Calculated properties

We ran DFT (r2SCAN) on α-Si3N4 (P31c) and found that its bulk modulus is 240 GPa. When it is measured, the bulk modulus is 228.5 GPa (powder, 295 K, X-ray diffraction under static compression to 48 GPa).
We ran DFT (r2SCAN) on Al3 Ir1 Nb2 (P6<sub>3</sub>/mmc) and found that its bulk modulus is 186 GPa.
When Mn1 V4 (I4/m) is calculated with DFT-PBEsol, the bulk modulus is 220 GPa.
When AlZr4N2S (P-6m2) is calculated with DFT (r2SCAN), the bulk modulus is 162 GPa.
When Pd2B (I4/mcm) (on the lattice of Co2B) is calculated with PET-OMat-S (machine-learned potential), the bulk modulus is 887 GPa.
When Cu1 In1 Sr1 (Pnma) is calculated with DFT (r2SCAN), the bulk modulus is 45 GPa.
When C<sub>10</sub>H<sub>8</sub>N<sub>6</sub>O<sub>4</sub>Tl<sub>2</sub> (P2<sub>1</sub>/c) is calculated with r2SCAN+rVV10, the bulk modulus is 22 GPa.
When Al3 Ru4 Ti1 (P4/mmm) is calculated with DFT-PBEsol, the bulk modulus is 225 GPa.
We ran DFT (r2SCAN) on Rh1 Si3 V12 (Pmmm) and found that its bulk modulus is 214 GPa.
We ran DFT (r2SCAN) on Hf3Si2 (P4/mbm) and found that its bulk modulus is 150 GPa.
We ran DFT (r2SCAN) on In3 Sc3 Zr2 (Immm) and found that its bulk modulus is 79 GPa.
When Fe2 Mn3 O24 P6 Ti1 (P1) is calculated with r2SCAN+U, the bulk modulus is 134 GPa.
When Cu1 In1 Ni2 (P4/mmm) is calculated with PET-OMat-S (machine-learned potential), the bulk modulus is 142 GPa.
We ran DFT (r2SCAN) on Co3 Mg1 Ti2 (P4/mmm) and found that its bulk modulus is 112 GPa.
We ran DFT (r2SCAN) on La3Ni2PtSn3 (P-62m) and found that its bulk modulus is 90 GPa.
We ran r2SCAN+rVV10 on Bi1 Br6 Cs2 Hg1 (Fm-3m) and found that its bulk modulus is 24 GPa.
When N3 Sc4 Zn1 (P6<sub>3</sub>/mmc) is calculated with DFT (r2SCAN), the bulk modulus is 138 GPa.
When In2Sn3S7 (P21/m) is calculated with r2SCAN+rVV10, the bulk modulus is 45 GPa.
When Cu6 Ni1 Pd2 (C2/m) is calculated with DFT (r2SCAN), the bulk modulus is 171 GPa.
We ran PET-MAD-S 1.6 (machine-learned potential) on CsRbH2 (P4/mmm) and found that its bulk modulus is 15 GPa.
We ran DFT (r2SCAN) on Al4 Ir5 Ti1 (P4/mmm) and found that its bulk modulus is 250 GPa.
We ran DFT-PBEsol on Nb1 Pt1 Ta1 (P4/nmm) and found that its bulk modulus is 228 GPa.
We ran DFT (r2SCAN) on EuPd3 (Pm-3m) and found that its bulk modulus is 113 GPa.
When Ag1 Cu2 P1 S4 (I-4) is calculated with DFT (r2SCAN), the bulk modulus is 77 GPa.
When heideite (FeTi<sub>2</sub>S<sub>4</sub>) is calculated with DFT (r2SCAN), the bulk modulus is 72 GPa.
When As4 Se8 Si1 (F-43m) is calculated with r2SCAN+rVV10, the bulk modulus is 41 GPa.
When Hf1 N2 Ta1 (Pbcm) is calculated with DFT (r2SCAN), the bulk modulus is 312 GPa.
When Ag2 Au2 Ba1 Se8 Sn2 Sr1 (P2) is calculated with PET-OMat-S (machine-learned potential), the bulk modulus is 26 GPa.
We ran MACE-MPA-0 (machine-learned potential) on Ti4NbCu3 (P4/mmm) (remark: doubtful: it relaxed to a cell whose proportions differ from the given one's by over 8%) and found that its bulk modulus is 110 GPa.
We ran DFT (r2SCAN) on NiCu2Be2 (P4/mmm) and found that its bulk modulus is 168 GPa.
When Au3 Mg2 Pd3 (P2<sub>1</sub>/m) (m/n superlattice, m = 2, n = 2) is calculated with PET-OMat-S (machine-learned potential), the bulk modulus is 115 GPa.
We ran r2SCAN+rVV10 on Mg1 O4 W1 (C2/c) and found that its bulk modulus is 66 GPa. When Mg1 O4 W1 (wolframite, P2/c) is measured, the bulk modulus is 160 GPa (powder, high-pressure x-ray diffraction).